Computed values

PBE+D3(BJ) predicts that a sheet of monoclinic Hf2SnS6 (space group C2/m, no. 12) (N = 2 layers) has a cleaving energy of 0.4 J/m^2. r2SCAN meta-GGA predicts that hexagonal KAlSiO4 (space group P63, no. 173) has a mass per unit volume of 2.61 g/cc, an E_hull (compound itself excluded from the hull) of -52 meV per atom and a crystal binding energy relative to isolated atoms of 5.95 eV atom⁻¹. Experiment gives KAlSiO4 (kalsilite, P63) a density of 2.61 g/cm³. r2SCAN meta-GGA gives orthorhombic GdFe4Ga2Al6 (space group Immm, no. 71) a mass per unit volume of 5.96 g/cc, a crystal binding energy relative to isolated atoms of 4.18 eV atom⁻¹ and a density of states at the Fermi level of 0.501 per eV per atom. r2SCAN+D4 gives WMo2Se4S2 (space group P-6m2) an E_form of -0.8 eV atom⁻¹. r2SCAN+rVV10 predicts that SrSnF4 (space group P4/nmm) has a net magnetic moment μ of 0.0 μB/atom. GGA-PBE predicts that a (110) film of NiAl (about 14 Å thick, with Mg for the outermost Al) has a DOS within ~0.2 eV of EF of 0.447 states/eV per atom. PET-OMat-S (machine-learned potential) predicts that tetragonal Al2TaRu3 (space group P4/mmm, no. 123) has a compression modulus of 211 GPa. PBE+U predicts that Co substituting for Al (6-fold site) in InGaAl2O6 (space group Cm) (1 in 6) has a net μ_spin per cell of 4 Bohr magnetons and a largest atomic spin magnetic moment of 3.056 Bohr magnetons. r2SCAN meta-GGA gives BaPt2Sb2 (space group C2/m) a photon-energy span of the hyperbolic band of 0.00 eV, a C* value in CIELAB colour space of 8, a CIELAB L* of 72, an a* value of 3, a b* (yellowness/blueness) of 8 and a minimum plasma energy over polarizations of 2.41 eV. GGA-PBEsol predicts that the (11-20) facet of rhombohedral CoNiSi4 (space group R-3m, no. 166) (5.7 Å thin film) has a specific surface energy of 1.9 J/m^2. r2SCAN meta-GGA gives orthorhombic LiCrVO3 (space group Imm2, no. 44) an E_form of -2.3 eV atom⁻¹. r2SCAN meta-GGA predicts that monoclinic LiCr2F6 (space group C2/c, no. 15) has a computed bandgap energy of 0.4 eV. r2SCAN+rVV10 gives rhombohedral Cs2AgSbCl6 (space group R-3m, no. 166) a cell volume per atom of 30 Å³ per atom. In the lab, Cs2AgSbCl6 (Fm-3m) shows a volume of 30.32 Å³/atom (213 K, diffraction). DFT-LDA gives cubic NbWMo2 (space group Fm-3m, no. 225) a cell volume per atom of 16 Å³ per atom. GGA-PBE gives monoclinic Ru4SiAs (space group P21/m, no. 11) an E_form of -0.2 eV atom⁻¹. r2SCAN meta-GGA predicts that rhombohedral KIO3 (space group R3c, no. 161) has a mass per unit volume of 4.00 g/cc, an E_hull (compound itself excluded from the hull) of -93 meV per atom and a crystal binding energy relative to isolated atoms of 3.12 eV atom⁻¹. Experiment gives KIO3 (P1) a density of 3930 kg/m³ (305 K). r2SCAN meta-GGA predicts that monoclinic Cs3NiS3 (space group C2/m, no. 12) has a computed min. direct gap of 0.95 eV. r2SCAN+rVV10 predicts that orthorhombic NaGaBr2Cl2 (space group Cmcm, no. 63) has a cell volume per atom of 28 Å³ per atom. r2SCAN with the coupling to phonons gives L12 TiAl3 (space group Pm-3m, no. 221) an electronic specific heat coefficient γ calculated with r2SCAN of 6.54 mJ/(mol K²). r2SCAN+U gives cubic V2O5 (space group I213, no. 199) a cell volume per atom of 29 Å³ per atom. In the lab, V2O5 (Pmmn) shows a volume of 12.91 Å³/atom (diffraction). PET-OMAD-S (machine-learned potential) gives beta-HgS (space group F-43m) a Hill shear modulus of 14.14 GPa, a polycrystalline Young's modulus (Hill) of 39.27 GPa, a c11 of 67.61 GPa, a c12 of 53.82 GPa, a c44 of 22.79 GPa and a maximum phonon frequency at Γ (simulation cell) of 269.2 cm^-1. Measurements on it find a C11 of 81.3 GPa (β, 300 K), a C12 of 62.2 GPa (β, 300 K) and a C44 of 26.4 GPa (β, 300 K). HSE06 hybrid DFT predicts that monoclinic TlTaOI4 (space group C2/m, no. 12) has a computed min. direct gap of 1.59 eV. GGA-PBE gives hexagonal Li3Mg2Ga (space group P63/mmc, no. 194) a mass per unit volume of 2.11 g/cc, an E_hull (compound itself excluded from the hull) of 36 meV per atom, a crystal binding energy relative to isolated atoms of 1.89 eV atom⁻¹ and a density of states at the Fermi level of 0.45 per eV per atom. r2SCAN meta-GGA predicts that monoclinic Ca2Ni2B (space group C2/c, no. 15) has an E_form of -0.1 eV atom⁻¹. r2SCAN+U+rVV10 predicts that LiGaO2 (space group Pnma) (no spin) has a mass per unit volume of 5.33 g/cc. Measurements on LiGaO2 (orthorhombic, Pna21) find a density of 4.175 g/cm³. r2SCAN+rVV10 predicts that LiY2Ir2I2 (space group R-3m) has a computed bandgap energy of 0.0 eV. r2SCAN meta-GGA predicts that tetragonal Cs2KOsO5F (space group P4mm, no. 99) has a mass per unit volume of 4.97 g/cc and a crystal binding energy relative to isolated atoms of 4.34 eV atom⁻¹. r2SCAN+rVV10 predicts that monoclinic KBi(IO3)4 (space group Cc, no. 9) has a cell volume per atom of 16 Å³ per atom. r2SCAN meta-GGA predicts that sphalerite (ZnS) (+1.6% (001) biaxial strain) has a computed bandgap energy of 2.6 eV. Experiment gives unstrained ZnS (β, F-43m) a band gap of 3.54 eV (300 K). r2SCAN meta-GGA predicts that hexagonal Sc2Os3Si (space group P63/mmc, no. 194) (remark: the magnetic order is undecided) has a highest magnetic moment on any atom of 0.47 Bohr magnetons, a magnetization of 0.18 T, a magnitude of the spin polarization at the Fermi level of 26 % and a ferromagnetic stabilization energy relative to the lowest competing magnetic order of 3 meV per magnetic atom. r2SCAN meta-GGA predicts that the Si_B defect (site 3 of 3) in trigonal AlBP2 (space group P3m1, no. 156) (substitution level 1/9) has a ΔE_sub of 0.3 eV. r2SCAN+rVV10 predicts that MnP-type CoAs has a mass per unit volume of 8.50 g/cc, an E_hull (compound itself excluded from the hull) of 11 meV per atom, a crystal binding energy relative to isolated atoms of 4.24 eV atom⁻¹ and a density of states at the Fermi level of 0.35 per eV per atom. Experimentally, CoAs (Pnma) has a density of 8.28 g/cm³ (modderite).